Calculated properties

PdPt2S6 (space group P21/c)
functional: HSE06
V/N: 22.8 Å3/atom

WN (space group No. 187), lattice parameters set to TaN values
functional: rev-vdW-DF2
lowest q = 0 optical phonon frequency ν_opt (minus sign if imaginary): 403.4 cm-1

antifluorite Li₂Se, +2% [111] uniaxial strain
functional: PET-MAD-S 1.6 (machine-learned potential)
average κL at room temperature: 9.802 W/mK
lattice thermal conductivity perpendicular to the c axis at room temperature: 10.11 W/mK
c-axis lattice thermal conductivity at room temperature: 9.198 W/mK
isotopically pure lattice thermal conductivity κ_pure at room temperature, averaged over x, y and z: 10.56 W/mK

TiCuAl (space group I4mm)
functional: PET-OMAD-S (machine-learned potential)
G_Hill: 58.76 GPa
VRH Young's modulus: 151.4 GPa
νH: 0.288
longitudinal acoustic velocity (polycrystalline average): 6.028 km/s
vt (polycrystal): 3.287 km/s
θD^el: 451.9 K

Li₃SnSb₃Te₇ (space group No. 146)
functional: r2SCAN+rVV10
density ρ: 5.76 g/cm³
energy relative to competing phases: 15 meV per atom
atomisation energy per atom: 2.92 eV/atom

CaLa₂PtGe₂ (space group No. 12)
functional: r²SCAN
density ρ: 6.97 g/cm³
energy relative to competing phases: 73 meV per atom
atomisation energy per atom: 4.87 eV/atom
Fermi-level density of states: 0.65 per eV per atom

Li₆OF₄ (space group No. 12)
functional: r²SCAN
density ρ: 2.36 g/cm³
atomisation energy per atom: 4.18 eV/atom

face-centered cubic Pd, +2.25% biaxial (001) strain at constant perpendicular cell length
functional: r²SCAN
phonon resistivity ρph perpendicular to c at room temperature: 11.91 μΩ-cm
phonon-induced electrical resistivity in the c direction at room temperature: 12.22 μΩ-cm
electron-phonon coupling constant λ: 0.449
electron mean free path at room temperature: 6.664 nm
measured: unstrained Pd (Fm-3m): resistivity = 10.8 μΩ cm (bulk value)

NaScSe₂ (space group No. 166)
functional: PBEsol
density ρ: 4.173 g/cm³
mean NN distance: 2.766 angstrom
a-axis lattice constant: 3.886 angstrom
cell parameter along the c axis: 20.62 angstrom
⟨dNN⟩ (Sc site, 6-fold coordination): 2.702 angstrom
measured: a = 3.919 Å (single crystal, single-crystal XRD)

half-Heusler TiCoSb, +2.4% equibiaxial strain in (001)
functional: PBEsol
density ρ: 7.460 g/cm³
mean NN distance: 2.548 angstrom
distance from antimony to the closest atom in its first coordination shell: 2.548 angstrom
largest Sb–ligand distance in the first coordination shell: 2.548 angstrom
out-of-plane strain normal to (001): -1.428 %

AlB₂P₂As (space group No. 119)
functional: r2SCAN+D4
ΔHf: -0.26 eV/atom

AlBN₂ (space group No. 8)
functional: LDA
V/N: 7.9 Å3/atom

Cs₂PtH₄ (space group No. 136)
functional: r²SCAN
density ρ: 4.58 g/cm³
energy relative to competing phases: -37 meV per atom
atomisation energy per atom: 2.83 eV/atom

CeBi₂O₄Se (space group No. 123)
functional: HSE06
calculated smallest valence-to-conduction band separation at the same k-point: 1.50 eV

SbVC₂ (space group No. 160), nanosheet, 3L
functional: PBE+D3(BJ)
cleavage energy Ecl: 0.47 J/m2

MgZn₂SSe₂ (space group No. 119)
functional: PBE
ΔHf: -0.91 eV/atom

CaHg(CO3)2 (space group R-3)
functional: r²SCAN
total magnetic moment per atom: 0.00 μB/atom

Ta₂Ag (space group No. 164), lattice parameters set to Mo₂Ag values
functional: PET-OMat-S (machine-learned potential)
lowest q = 0 optical phonon frequency ν_opt (minus sign if imaginary): 12.19 cm-1

TaAg3 (space group Pm-3m), on the lattice of TaIr3
functional: LDA
calculated electronic band gap: 0.00 eV

HfWAl (space group No. 74)
functional: a learned potential, quasi-harmonic to first order, on a structure that the potential relaxed and DFT didn't
αL (directional avg., 300 K, ML potential): 6.8 ×10⁻⁶ K⁻¹
average coefficient of linear thermal expansion between 300 and 1000 K from a machine-learned interatomic potential: 7.2 ×10⁻⁶ K⁻¹
average Grüneisen parameter at room temperature from a machine-learning potential: 1.59
thermal pressure coefficient αK_T at room temperature (MLIP): 3.46 MPa/K
MLIP-predicted coefficient of thermal expansion αa at room temperature: 7.6 ×10⁻⁶ K⁻¹
αb (300 K, MLIP): 5.4 ×10⁻⁶ K⁻¹

Lu2SI2 (space group R-3m)
functional: r2SCAN+rVV10
V/N: 27.8 Å3/atom

BiSbSe2Te (space group R3m), sheet, 2 layers
functional: PBE+D3(BJ)
cleavage energy Ecl: 0.43 J/m2

LiScF₄ (space group No. 66)
functional: r²SCAN
V/N: 15.3 Å3/atom

NbO(PO₄) (space group No. 44)
functional: r²SCAN
total magnetic moment per atom: 0.00 μB/atom